First-principles data

Na3SmDy2S6 [C2/m]
functional: HSE06
remark: 4f levels left out
calculated band gap: 3.16 eV

LaCrO4 [I41/amd]
functional: r²SCAN+U
average volume per atom: 15.0 A^3/atom

K2ThSnSe2S2 [P2/m]
functional: PET-MAD-S 1.6+D3(BJ) (machine-learned potential)
average volume per atom: 29.2 A^3/atom

CaGa2O4 [P21/c], chromium incorporated on the gallium sublattice, 4e site (0.24, 0.06, 0.37)
functional: r²SCAN with HSE06 band edges
unpaired electron number in the q = +3 state: 0.00
unpaired electron number in the q = +2 state: 1
unpaired electron number in the q = +1 state: 2
unpaired electron number in the q = 0 state: 3
unpaired electron number in the q = -1 state: 4

CaCrB3O7 [Cmme], at a temperature of 600 K
functional: r²SCAN+U
wavenumber below which modes carry 50% of the heat in a polycrystal with 100 nm grains: 191 1/cm
wavenumber below which modes carry 90% of the heat in a polycrystal with 100 nm grains: 682 1/cm

CaLaPt8B2 [P6/mmm]
functional: r2SCAN
CIE 1976 lightness: 79
redness (a*): 3
colour coordinate b*: 6
chroma (C*_ab): 7

Ca3SbN [P63/mmc]
functional: r2SCAN
average volume per atom: 23.1 A^3/atom
observed: Ca3SbN (Pm-3m): volume = 22.87 Å³/atom (diffraction)

Y2PtIn [P4/mmm]
functional: r2SCAN
(ρλ)_max (worst transport axis): 15.2 ×10⁻¹⁶ Ω m²

Li2SrSiTe4 [I-42m]
functional: HSE06
calculated band gap: 1.32 eV

Sr15Ni16VO48 [P1]
functional: r²SCAN+U
theoretical density: 5.25 g/cc
decomposition energy ΔE_d (compound minus competing phases): 78 meV per atom

TlCu(SeO4)(OH) [P21/m]
functional: r²SCAN+U
heat of formation: -0.95 eV/atom

ordered Sc0.5In0.25Al0.25N [R-3m], +1.5% (0001) biaxial strain, out-of-plane dimension fixed
functional: r2SCAN
calculated direct band gap: 2.594 eV